Computed values

## ordered Ga0.4Al0.6P0.6As0.4 (space group #44)
r2SCAN results
volume: 21 Å³/atom

## In1 La2 Ni3 Sn4 (space group #115)
r2SCAN results
volume: 22 Å³/atom

## FeP (space group I4/mmm)
PBEsol results
volume: 12 Å³/atom
lab value: FeP (Pna21): volume = 11.65 Å³/atom (diffraction)

## alpha-Cs3Sb2Cl9 (space group P321)
optB88-vdW results
volume: 32 Å³/atom
lab value: volume = 33.68 Å³/atom (diffraction)

## Na7YSeS (space group P3m1)
r2SCAN results
volume: 34 Å³/atom

## Cd4 Mg1 Se5 Te1 Zn1 (space group #8), -2% biaxial strain in the (001) plane
PBEsol results
volume: 27 Å³/atom

## B27 TiSi, +1.6% biaxial strain in the (100) plane
SCAN results
volume: 15 Å³/atom

## Sc6FeCo (space group I4/mmm)
r2SCAN results
volume: 21 Å³/atom

## Ni1 Ru1 Zr4 (space group #97)
r2SCAN results
volume: 19 Å³/atom

## Ca1 Zn3 (space group #221)
HSEsol results
volume: 20 Å³/atom

## Cu2CdSnSe4 (space group Fmm2)
PBEsol results
volume: 24 Å³/atom
lab value: Cu2CdSnSe4 (I-42m): volume = 24.26 Å³/atom (diffraction)

## Ni2 Sn4 Sr3 (space group #12)
r2SCAN results
volume: 26 Å³/atom

## Cu2 O4 Si1 Zn1 (space group #12)
PBEsol results
volume: 10 Å³/atom

## F7 Pd2 V1 (space group #136)
r2SCAN+U results
volume: 14 Å³/atom

## antiperovskite Fe3SnN (space group Pm-3m)
r2SCAN results
volume: 12 Å³/atom

## W3Te2Se4 (space group P3m1)
r2SCAN+rVV10 results
volume: 22 Å³/atom